formula, space group, case, method, remark, result, experimental value
glassy Al₀.₅₆B₀.₄₄O₀.₈₉₆N₀.₄₀₃, -, -, r2SCAN+rVV10, a learned potential made the glass, density (d) 2.723 g/cm³; modulus of elasticity in tension 142.933 GPa; mean cationic coordination number ⟨CN⟩ 3.812; mean bond length 1.688 Å; energy of formation ΔE_f -2.312 eV per atom, -
Al2 As7 Ga2 In3, "R3m, rhombohedral", -, PBEsol, -, E_form -0.27 eV per atom, -
Tl3Mn2ZrTe6, C2/m, -, r2SCAN+rVV10, -, density of states at the Fermi level with spin-orbit coupling 0.30 per eV per atom, -
Nb1 Re1 Se4, "Pm, monoclinic", -, HISS+SOC, -, theoretical band gap E_g 1.08 eV, -
C₂H₆N₄NaO₄P, "C2/c, monoclinic", -, r2SCAN+rVV10, -, distance to the convex hull 38 meV per atom; atomisation energy per atom 4.57 eV per atom; theoretical density 2.00 g/cm³, -
zinc-blende aluminum arsenide, -, (001) in-plane biaxial strain of -0.75%, PBEsol, -, "min. optical phonon freq. at Γ (imag. as negative) 355.9 cm⁻¹; isotropic average of the lattice thermal conductivity tensor at 300 K 73.30 W/m-K; basal-plane (⊥ c) lattice thermal conductivity at T = 300 K 72.66 W/m-K; phonon thermal conductivity along the c-axis at 300 K 74.57 W/m-K; κ_l,avg (300 K, no isotope scattering) 73.30 W/m-K", "unstrained AlAs (F-43m): thermal conductivity 98 W/(m K) (300 K), thermal conductivity 0.9 W/(cm K) (300 K, lattice part); unstrained AlAs (zincblende, F-43m): thermal conductivity 91 W/(m K) (298 K)"
Br1 H1 I1 Y1, "P6₃mc, hexagonal", P = 2 GPa, HSE06+D3, -, min. optical phonon freq. at Γ (imag. as negative) 21.49 cm⁻¹, -
Ba2AgIn, P4/mmm, -, r2SCAN, -, energy width ΔE of the hyperbolic window 0.00 eV; mean imaginary part of the interband dielectric function from 800 to 2500 nm 33, -